First-principles data

When NiSeO4 (Cmcm) is measured, the volume is 11.58 Å³/atom (diffraction). When NiSeO₄ (Cmcm, No. 63) is calculated with HISS (remark: not the ground state), the cell volume per atom is 11.7 Å3/atom.